KCrP2Se2S5 in C2; r2SCAN+rVV10; Neel temperature 13 K; mean field temperature 22 K; Curie Weiss temperature -26 K; magnon bandwidth 4.9 meV; fastest magnon speed 3.0 km/s; slowest magnon speed 1.1 km/s
LiTlTcF6 in P-31c; r2SCAN; Neel temperature 1.2 K; mean field temperature 1.4 K; Curie Weiss temperature -1.6 K; magnon bandwidth 0.26 meV
TiV2O6 in C2/m; r2SCAN+U; Neel temperature 22 K; mean field temperature 53 K; Curie Weiss temperature 47 K; magnon bandwidth 58 meV; fastest magnon speed 2.3 km/s; slowest magnon speed 0.93 km/s
BiFeO3 in C2/m; r2SCAN; Neel temperature 629 K; mean field temperature 908 K; Curie Weiss temperature -898 K; magnon bandwidth 107 meV; fastest magnon speed 35 km/s [observed: BiFeO3 (R3c): Néel temperature = 643 K (bulk form); BiFeO3 (R3c): highest magnon energy = 72.5 meV (at 5 K, by inelastic neutron scattering, on co-aligned single crystals)]
V4MoMn in P-3m1; r2SCAN; Neel temperature 1260 K; mean field temperature 2040 K; Curie Weiss temperature -2810 K; magnon bandwidth 616 meV; fastest magnon speed 170 km/s
Ti4IrBi2 in I4/mcm; r2SCAN (remark: With all its spins parallel, the crystal lies 4.4 meV per spin above this order in r2SCAN, which is far less than in the model. So its spins don't follow the model, and none of these values can be relied on); Neel temperature 116 K; mean field temperature 168 K; Curie Weiss temperature -14 K; magnon bandwidth 164 meV; fastest magnon speed 46 km/s
manganese dicyanamide (MnC4N6) in P42/mnm; r2SCAN; Neel temperature 35 K; mean field temperature 48 K; Curie Weiss temperature -60 K; magnon bandwidth 5.6 meV; fastest magnon speed 2.9 km/s; slowest magnon speed 2.3 km/s
SrMnS2 in P21/c; r2SCAN; Neel temperature 270 K; mean field temperature 588 K; Curie Weiss temperature -607 K; magnon bandwidth 68 meV; fastest magnon speed 26 km/s; slowest magnon speed 4.0 km/s
MgNb4VO12 in P1; r2SCAN+U; Neel temperature 6.4 K; mean field temperature 13 K; Curie Weiss temperature -11 K; magnon bandwidth 2.3 meV; fastest magnon speed 1.7 km/s; slowest magnon speed 0.55 km/s
LiFeSi2O6 clinopyroxene in P21/c; r2SCAN+U; Neel temperature 20 K; mean field temperature 27 K; Curie Weiss temperature -25 K; magnon bandwidth 3.2 meV; fastest magnon speed 1.9 km/s; slowest magnon speed 0.58 km/s [observed: Néel temperature = 18.5 K (by muon-spin relaxation, on small single crystals)]
BiRuO4 in P21/c; r2SCAN; Neel temperature 262 K; mean field temperature 410 K; Curie Weiss temperature -480 K; magnon bandwidth 104 meV; fastest magnon speed 47 km/s
Ba2CuWO6 in I4/mmm; r2SCAN; Neel temperature 48 K; mean field temperature 101 K; Curie Weiss temperature -97 K; magnon bandwidth 57 meV; fastest magnon speed 47 km/s [observed: Ba2CuWO6 (I4/m): Néel temperature = 28 K (by muon spin rotation, on a powder)]
AuCrO4 in P21/m; r2SCAN+U; Neel temperature 6.0 K; mean field temperature 23 K; Curie Weiss temperature -17 K; magnon bandwidth 69 meV; fastest magnon speed 37 km/s